First-principles data

| Crystal | Symmetry | System | measured | Functional | Remark | Result |
|---|---|---|---|---|---|---|
| VNiP | Pnma, no. 62 | neutral missing P atom (Va_{P}), P-rich | - | DFT (r2SCAN) | - | ΔEf without atomic relaxation 3.74 eV; change in net magnetisation 0.3 Bohr magnetons |
| Li8In3 | R-3m, no. 166 | - | - | r²SCAN+rVV10, from the optical spectrum | - | Drude plasma energy ħω_p 5.91 eV |
| Ge4SSeTe2 | C2/m | - | - | vdW-DF2 | - | volume 28.4 Å^3/atom |
| ZrWMo14 | Cmmm, no. 65 | - | - | DFT (r2SCAN) | - | imaginary part of the interband dielectric function at 3 eV 23; imaginary part of the interband dielectric function at 5 eV 18 |
| PdZn4 | Cmmm | - | - | DFT (r2SCAN) | - | Vzz at the Pd nucleus -5.74 ×10²¹ V/m²; (Vxx − Vyy)/Vzz at the Pd site 0.40; Pd NQCC (absolute value) 91.5 MHz; maximum palladium nuclear quadrupole resonance (NQR) frequency 26.7 MHz |
| C3H5N | Pnma, no. 62 | - | volume = 10.02 Å³/atom (100 K, diffraction) | r²SCAN+rVV10 | - | volume 9.1 Å^3/atom |
| Zr3NiO | Cmcm, no. 63 | - | - | DFT (r2SCAN) | - | formation energy -1.40 eV/atom |
| NdScGe | I4/mmm, no. 139 | - | - | DFT-PBEsol | - | volume 23.8 Å^3/atom |
| Bi4B6O15 | C2/c | - | - | r²SCAN shifted to the HSE06 gap + spin-orbit coupling | - | optical absorption edge at 1 μm⁻¹ (direct transitions only) 4.06 eV; calculated excess of the optical onset over the energy gap 0.04 eV; optical absorption edge at 10 μm⁻¹ (direct transitions only) 4.23 eV; direct contribution to the absorption coefficient at 589 nm 0.00 per μm; η_max of an ideal 0.5 μm thick solar cell (direct transitions only) 0.0 % |
| Pd4CuAg4 | I4/mmm, no. 139 | - | - | DFT (r2SCAN) | - | nearest-neighbour Ag–Ag distance 2.75 Å; minimum Pd–Cu interatomic distance 2.78 Å |
| a-Si30.2Al6.6O48.6N14.5 | - | - | - | r²SCAN+rVV10 | a learned potential made the glass | electronic dielectric constant 2.64; relative permittivity εr (static) 5.54 |
| Mn3O4 | C2/m | - | Mn3O4 (I41/amd): refractive index = 2.15 (at 671 nm, along c, immersion method); Mn3O4 (hausmannite, I41/amd): refractive index = 2.45 (at 671 nm, in the basal plane, natural, Batesville sample) | r²SCAN+U shifted to the HSE06 gap | - | refractive index along the c axis at 589 nm 2.38; refractive index at 589 nm for light polarized along b 2.42; refractive index at 589 nm normal to the bc plane 2.47 |